Laboratory data

compound	value (measured) [J/mol]
AuSe (C2/m, powder, 298.15 K): Standard enthalpy of formation of the alpha form of AuSe (C2/m) from the elements at 298.15 K, per mole of AuSe; negative is exothermic. The same study gives -3766 J/mol for the beta form (also C2/m), so alpha lies lower, an order that later EMF work disputes	-7950
BaTiO3 (Pm-3m, 403 K): Latent heat of the transition between cubic (Pm-3m) and tetragonal (P4mm) BaTiO3 at 403 K, low end of the compiled experimental range 196-209 J/mol; positive means the cubic phase has the higher enthalpy	196